r2SCAN meta-GGA gives ordered Rh2ZnSn0.5Ge0.5 (space group No. 123) a reflectance (450 nm) of 48 %, a reflectance (550 nm) of 46 %, a reflectance (633 nm) of 49 % and a reflectance (650 nm) of 50 %.

revTPSS gives NaBrO3 (space group No. 198) an isotropic shear modulus of 15.9 GPa, an isotropic Young's modulus of 39.2 GPa, an isotropic Poisson's ratio of 0.232, an elastic constant C11 of 48.6 GPa, an elastic constant C12 of 12.2 GPa and an elastic constant C13 of 12.2 GPa. In experiments on it, the shear modulus is 16.68 GPa (cubic, single crystal, 298 K, Hill average of single-crystal constants, adiabatic, ultrasonic pulse), the Poisson's ratio is 0.265 (cubic, single crystal, 298 K, Hill average of single-crystal constants, adiabatic, ultrasonic pulse), the C11 is 55.78 GPa (298 K, ultrasonic pulse superposition) and the C12 is 17.6 GPa (single crystal).

r²SCAN+rVV10 predicts that PtGe(101) (Pnma) on Zr(0001) (P6_3/mmc) has a work of separation of 4.04 J/m², a shortest distance across of 2.59 Å and a contact potential of 0.576 eV.

r2SCAN meta-GGA gives AgBaLiGeS4 (space group No. 82) a field gradient Vzz (Ba) of -1.65 ×10²¹ V/m², a field gradient's asymmetry (Ba) of 0.00, a quadrupole coupling size (Ba) of 9.44 MHz, a highest NQR line (Ba) of 4.72 MHz, a field gradient Vzz (Ge) of 0.43 ×10²¹ V/m² and a field gradient's asymmetry (Ge) of 0.00.

r²SCAN+rVV10 gives HfTe3 (space group Cmcm) (remark: elastically unstable) an elastic constant (C44) of 15.8 GPa, an elastic constant (C55) of 13.4 GPa and an elastic constant (C66) of -7.0 GPa.

r2SCAN meta-GGA gives Cr3AlZn2Se8 (space group No. 166) a nearest neighbours (Zn–Se) of 2.45 Å, a nearest neighbours (Al–Se) of 2.54 Å and a nearest neighbours (Cr–Se) of 2.54 Å.

LDA+U gives triclinic CuWO4 (space group P-1) (remark: not the ground state) a largest spin moment on one atom of 0.000 μB. When CuWO4 (P-1) is measured, the ordered moment is 0.67 μB (triclinic cuproscheelite, for Cu).

r²SCAN+rVV10 predicts that Cs2SrU3Se8 (space group R3m) has a hole mass (in the ab plane) of 6.5 m_e.

r²SCAN+U ΔSCF, scaled to measurement gives La12OCl34 (space group Pm) an estimated energy of Ce³⁺'s lowest 4f-5d absorption of 3.52 eV.

r2SCAN meta-GGA gives IrLaSr2O6 (space group No. 14) (remark: has imaginary modes) a most imaginary phonon frequency of -218 cm-1.

r2SCAN meta-GGA gives GaZnHf6 (space group No. 123) a permittivity at 633 nm (ε1) of -3.0 and a permittivity at 633 nm (ε2) of 27.

r²SCAN+U+rVV10 predicts that KCoMnCl6 (space group P1) has an electron mass (along [1−10]) of 4.8 m_e and an electron mass (at 20° from [111]) of 28 m_e.

HSE06 hybrid DFT gives L1₁-ordered CuPt (biaxially strained by +1.6% in the (10-10) plane) a density of states within about 0.2 eV of the Fermi level of 0.273 states/eV per atom and a mean Fermi velocity of 11.27 10⁵ m/s.

HSE12s+SOC predicts that Al2Ag3La (space group No. 191) has a density of states within about 0.2 eV of the Fermi level of 0.512 states/eV per atom.

r2SCAN meta-GGA gives Sc5CuS4 (space group No. 12) a shear modulus of 57.9 GPa, a Young's modulus of 145 GPa, a Poisson ratio of 0.25, a density of 3.87 g/cm³, a hydrostatic bulk modulus of 97.3 GPa and a universal anisotropy index of 0.72.

r2SCAN meta-GGA gives ordered InTe0.5S0.5 (space group No. 31) (uniaxial [001] strain of +2%) (remark: without LO-TO splitting) a highest zone-center phonon frequency of 296 cm⁻¹.

r2SCAN meta-GGA gives HgCd2Te3 (space group No. 156) a lattice constant a of 4.645 Å and a lattice constant c of 11.36 Å.

SG4 predicts that a Sn dopant on a Ga site (Sn_Ga) (site 2 of 4) in Ga4B2As3Sb3 (space group No. 156) (doped with 8.33% tin) has a calculated gap between filled and empty levels of 0.000 eV.

r2SCAN meta-GGA gives AlAu4Ag2Y (space group No. 166) a mean Bader charge (Y) of 1.84 e, a mean Bader charge (Ag) of 0.03 e, a mean Bader charge (Au) of -0.92 e and a mean Bader charge (Al) of 1.76 e.

r2SCAN meta-GGA predicts that NbB (space group Pnma) has a mean Bader charge (Nb) of 1.11 e and a mean Bader charge (B) of -1.11 e.

r²SCAN+U gives ZrCr2Ba3O9 (space group No. 5) an electron density of states mass of 15 m_e, an effective density of conduction states at 300 K of 1.5e+21 per cm³, a distance to the next conduction band of its spin of 0.00 eV, a hole mass of 5.5 m_e, a hole density of states mass of 8.3 m_e and an effective density of valence states at 300 K of 6e+20 per cm³.

r2SCAN meta-GGA gives ScHfW4 (space group F-43m) a states at the Fermi level of 0.62 per eV per atom.

r2SCAN meta-GGA predicts that Sn3ZnPd4La2 (space group No. 115) has a wavelength (dip in reflectance) of 440 nm and a reflectance (dip in reflectance) of 32 %.

r2SCAN meta-GGA gives Ti3Co4Zn (space group R-3m) a formation energy of -0.36 eV per atom.